First-principles data

## MgPd4Cu3 [P4/mmm]
r2SCAN meta-GGA results
shear modulus: 54.1 GPa
Young's modulus: 145 GPa
Poisson ratio: 0.34
density: 9.71 g/cm³
hydrostatic bulk modulus: 153 GPa
universal anisotropy index: 2.8

## Bi2 Br1 O4 Sm1 [P4/mmm, no. 123]
r2SCAN meta-GGA results
elastic constant (C11): 169 GPa
elastic constant (C12): 86.5 GPa
elastic constant (C13): 31.8 GPa
elastic constant (C33): 81.4 GPa
elastic constant (C44): 24.2 GPa
elastic constant (C66): 81.7 GPa

## N1 Ru1 Y3 [Cmcm, no. 63]
r2SCAN meta-GGA results
energy of formation: -0.9 eV/atom

## Ni3 Pt1 Sb4 Ti3 [Cm, no. 8]
DFT (PBEsol) results
calculated band gap: 0.4 eV

## Sr2V3O8 [C2/m], (110) surface, ending in O over O and SrV, from the bulk band edges
r²SCAN+U results
surface electron affinity: 3.3 eV

## bromine trifluoride (BrF₃) [Cmc2₁, no. 36]
r²SCAN+rVV10 results
distance to the next valence band: 0.79 eV

## Tl2SmCl5 [Pnma], (010) surface
r²SCAN+rVV10 results
surface energy: 0.4 J/m2

## C₁₅H₁₁N₃O₃ [Cc, no. 9]
r²SCAN+rVV10 results
mean Bader basin volume (C): 10.8 Å³
mean Bader basin volume (H): 5.4 Å³
mean Bader basin volume (O): 16.3 Å³
mean Bader basin volume (N): 11.9 Å³

## CeFe2GeN [Cmcm]
r2SCAN meta-GGA results
volume: 15 Å³/atom

## Ca1 Cs1 In1 S3 [Cmcm, no. 63]
HSE06 hybrid DFT results
calculated least direct gap: 3.07 eV
calculated band gap with spin-orbit coupling: 3.06 eV

## Ca1 Ge1 O5 Ti1 (110) surface [C2/c, no. 15], outermost layer O, subsurface CaGeO, from the bulk band edges
r2SCAN meta-GGA results
surface ionization energy: 7.9 eV

## Ag9 Zr1 [C2/m, no. 12]
r2SCAN meta-GGA results
states at the Fermi level: 0.39 per eV per atom

## Hg3GeS2F6 [P-3m1]
r²SCAN+rVV10 results
mean electron mass: 0.64 m_e

## hexagonal Mn₃Ge
r2SCAN meta-GGA results
largest atomic moment: 3.67 μB
magnetisation: 0.56 T
size of the spin polarisation at Fermi level: 27 %
lead of parallel spins over the best other order: -88 meV per magnetic atom
experiment: ordered moment = 2 μB (hexagonal, for Mn, neutron diffraction); Mn3Ge (D0_22, I4/mmm): saturation magnetisation = 0.09 T (298 K)

## BiPS4 [Ibca], F on S's site, site 16f at 0.1 0.11 0.5, in the growth that favours it most
r²SCAN+rVV10 with HSE06 band edges results
formation energy with Fermi level at valence band top (charge +1): -1.18 eV
formation energy with Fermi level at valence band top (charge -1): 2.89 eV

## F1 I2 La1 [P6₃/mmc, no. 194]
an estimate of Ce³⁺'s light (PBEsol ΔSCF and a learned potential's force constants, scaled to measurement) results
estimated energy of Ce³⁺'s 5d-4f emission: 3.56 eV

## Cr1 Cu1 Mn2 O6 [P1, no. 1], at 300 K
r²SCAN+U results
lattice thermal conductivity: 12 W/(m K)
isotopically pure lattice thermal conductivity: 12 W/(m K)
lattice thermal conductivity in 100 nm grains: 7.3 W/(m K)
lattice thermal diffusivity: 3.8 mm²/s
isochoric heat capacity: 3.17 MJ/(m³ K)
heat capacity weighted anharmonic linewidth percent of frequency: 1.2

## SmNiB3C [I-42m]
r2SCAN meta-GGA results
remark: 4f moments left out
net moment: 0.0 μB/atom

## CaLaMgTaO6 [Pc], (010) surface
r2SCAN meta-GGA results
surface energy: 1.4 J/m2

## Ag1 Cu1 Sn1 Te3 [P2₁/m, no. 11]
r²SCAN+rVV10 results
electrons per atom (filled shells, Sn 5p): 2.1
electrons per atom (filled shells, Te 5s): 1.8
band centre from the Fermi level (filled shells, Te 5s): -11.39 eV
electrons per atom (filled shells, Te 5p): 4.4
band centre from the Fermi level (filled shells, Te 5p): -2.96 eV

## Ba3 Co4 Cu4 O24 Sr5 [Cm, no. 8]
HSE06 hybrid DFT results
sizes of the largest moments within atomic spheres (Co): 2.79 μB
sizes of the largest moments within atomic spheres (Cu): 0.78 μB
sizes of the largest moments within atomic spheres (O): 0.30 μB

## FeAl6 [Cmcm]
r2SCAN meta-GGA results
permittivity at 633 nm (ε1): 4.6
permittivity at 633 nm (ε2): 40

## K1 Na2 P1 [Pmmn, no. 59], +1.5% biaxial strain in the (001) plane, other dimensions held
r2SCAN meta-GGA results
calculated band gap: 0.7 eV

## Bi1 Eu1 F1 O2 [P2₁/m, no. 11]
r2SCAN meta-GGA results
states at the Fermi level: 0.90 per eV per atom